Crystal; Symmetry; System; Theory; Remark; Result; experimental value
Cs2Ga6Ge3Te14; P-3m1; -; HSE; -; "theoretical Eg^dir 1.24 eV; theoretical Eg (with SOC) 0.98 eV; theoretical lowest direct bandgap including spin-orbit interaction 1.18 eV"; -
KAmO4 (potassium americium oxide); No. 15; -; HSE; -; theoretical Eg^dir 1.43 eV; -
Ti3O5(OH)2; C2/m; on the r2SCAN+rVV10 structure; LC-ωPBE; -; theoretical Eg^dir 10.40 eV; Ti3O5(OH)2 (layered trititanate, C2/m): band gap 3.65 eV (nanostructure, UV-vis diffuse reflectance)
chromium silicon telluride; No. 148; -; r²SCAN+rVV10; -; "theoretical Eg^dir 0.96 eV; theoretical Eg (with SOC) 0.42 eV"; smallest direct gap 1.2 eV, band gap 0.4 eV (layered rhombohedral R-3, single crystal, 300 K, UV-visible absorption)
C6H6N4O4; P-1; -; HSE; -; "theoretical Eg^dir 2.38 eV; theoretical Eg (with SOC) 2.37 eV"; -
La3PSe6; Cmc21; -; HSE; -; "theoretical Eg^dir 2.34 eV; theoretical Eg (with SOC) 2.15 eV"; -
C8H16BrCoN4O5; No. 11; -; r²SCAN+rVV10; -; theoretical Eg^dir 1.81 eV; -
InAgGeO4; No. 82; -; HSE; -; "theoretical Eg^dir 2.56 eV; theoretical Eg (with SOC) 2.19 eV"; -
SmSF; No. 129; -; GW (G₀W₀@r²SCAN); 4f levels left out; "theoretical Eg^dir 2.88 eV; quasiparticle renormalization factor Z at the VBM 0.79; QP weight at the CBM 0.82"; band gap 2.53 eV (optical absorption edge)
CsReH2Cl8; P-1; -; HSE; -; theoretical Eg^dir 1.28 eV; -
KTl2Cu2F7 (potassium thallium copper fluoride); No. 139; -; HSE; -; theoretical Eg^dir 3.68 eV; -
(O2)Te16O32F30; P1; -; HSE; -; "theoretical Eg^dir 2.78 eV; calculated density 3.65 g cm⁻³; E_compound − E_competing phases 7 meV per atom"; -